Calculated properties

HSE06 run on ordered MnBr1.5Cl0.5 [C2/m, no. 12] finished: sizes of the largest moments within atomic spheres (Mn) = 4.51 μB
HSE06 run on Nd2Co(SO4)2(TeO3)2 [P-1] (remark: 4f moments left out) finished: sizes of the largest moments within atomic spheres (Co) = 2.63 μB
HSE06 run on Ca2AgNi2V3O12 [I41/acd] finished: sizes of the largest moments within atomic spheres (Ni) = 1.72 μB
HSE06 run on CoTaWO6 [P42nm, no. 102] finished: sizes of the largest moments within atomic spheres (Co) = 2.60 μB, sizes of the largest moments within atomic spheres (W) = 0.42 μB
HSE06 run on Cs2CuCdCl6 [I4/mmm, no. 139] finished: sizes of the largest moments within atomic spheres (Cu) = 0.66 μB
HSE06 run on PbV(PO4)2 [C2/m, no. 12] finished: sizes of the largest moments within atomic spheres (V) = 0.79 μB
HSE06 run on K2LiMnO4 [C2/m, no. 12] finished: sizes of the largest moments within atomic spheres (Mn) = 1.56 μB
HSE06 run on ZnNiAs2O7 [P21/c] finished: sizes of the largest moments within atomic spheres (Ni) = 1.71 μB
HSE06 run on EuMn7O12 [Im-3, no. 204] finished: sizes of the largest moments within atomic spheres (Eu) = 6.22 μB, sizes of the largest moments within atomic spheres (Mn) = 3.48 μB [experimental value: EuMn7O12 (monoclinic quadruple perovskite I2/m, C2/m): ordered moment 3.11 μB (for Mn, 1.5 K, neutron powder diffraction)]
HSE06 run on IrO(PO4) [C2/c, no. 15] finished: sizes of the largest moments within atomic spheres (Ir) = 0.50 μB, sizes of the largest moments within atomic spheres (O) = 0.26 μB
HSE06 run on TiVO4 [Pmn21, no. 31] finished: sizes of the largest moments within atomic spheres (V) = 0.75 μB
HSE06 run on CaBiSc2O6 [R3, no. 146] finished: sizes of the largest moments within atomic spheres (O) = 0.20 μB, sizes of the largest moments within atomic spheres (Bi) = 0.12 μB
HSE06 run on CaNi2(VO)2(PO4)4 [Pmc21, no. 26] finished: sizes of the largest moments within atomic spheres (Ni) = 1.70 μB
HSE06 run on TlPdI2Br6 [P1, no. 1] finished: sizes of the largest moments within atomic spheres (Pd) = 0.46 μB, sizes of the largest moments within atomic spheres (Br) = 0.12 μB
HSE06 run on Cr2SnPoO8 [Cmmm] finished: sizes of the largest moments within atomic spheres (Cr) = 2.41 μB
HSE06 run on In2UBr4Cl2 [C2/m, no. 12] finished: sizes of the largest moments within atomic spheres (U) = 1.87 μB
HSE06 run on Cu5V2O10 [P21/c] finished: sizes of the largest moments within atomic spheres (Cu) = 0.74 μB, sizes of the largest moments within atomic spheres (O) = 0.17 μB
HSE06 run on Sr4FePtO8 [Cmmm, no. 65] finished: sizes of the largest moments within atomic spheres (Fe) = 3.54 μB, sizes of the largest moments within atomic spheres (Pt) = 0.12 μB
HSE06 run on Ac3CoMn2O9 [P-3m1, no. 164] finished: sizes of the largest moments within atomic spheres (Mn) = 3.19 μB, sizes of the largest moments within atomic spheres (Co) = 2.47 μB
HSE06 run on C22H18CuEr2N2O18 [P-1, no. 2] (remark: 4f moments left out) finished: sizes of the largest moments within atomic spheres (Cu) = 0.74 μB
HSE06 run on LaVF6 [Fm-3m, no. 225] finished: sizes of the largest moments within atomic spheres (V) = 1.55 μB
HSE06 run on Cr2O5 [P-1, no. 2] finished: sizes of the largest moments within atomic spheres (Cr) = 0.79 μB, sizes of the largest moments within atomic spheres (O) = 0.16 μB
HSE06 run on MgNi2O3 [Immm] finished: sizes of the largest moments within atomic spheres (Ni) = 1.69 μB
HSE06 run on CsCeCl4 [Cmcm, no. 63] finished: sizes of the largest moments within atomic spheres (Ce) = 0.98 μB
HSE06 run on CsCoRhCl6 [C2, no. 5] finished: sizes of the largest moments within atomic spheres (Co) = 2.69 μB
HSE06 run on double perovskite Ca2MnReO6 [P21/c, no. 14] finished: sizes of the largest moments within atomic spheres (Mn) = 4.14 μB, sizes of the largest moments within atomic spheres (Re) = 0.37 μB [experimental value: ordered moment 4.35 μB (monoclinic double perovskite, for Mn, 2 K, neutron powder diffraction), ordered moment 0.22 μB (monoclinic double perovskite, for Re, 2 K, neutron powder diffraction)]
HSE06 run on SrBiOsO6 [P-31c] finished: sizes of the largest moments within atomic spheres (Os) = 0.61 μB
HSE06 run on CuV6O15 [P1] finished: sizes of the largest moments within atomic spheres (Cu) = 0.76 μB, sizes of the largest moments within atomic spheres (V) = 0.66 μB, sizes of the largest moments within atomic spheres (O) = 0.12 μB
HSE06 run on NiPS [P21/c, no. 14] finished: sizes of the largest moments within atomic spheres (Ni) = 1.03 μB
HSE06 run on KLiNbBr6 [C2/c, no. 15] finished: sizes of the largest moments within atomic spheres (Nb) = 0.71 μB
HSE06 run on ScPaVO6 [C2] finished: sizes of the largest moments within atomic spheres (V) = 0.77 μB
HSE06 run on VF4 [Pmna, no. 53] finished: sizes of the largest moments within atomic spheres (V) = 0.75 μB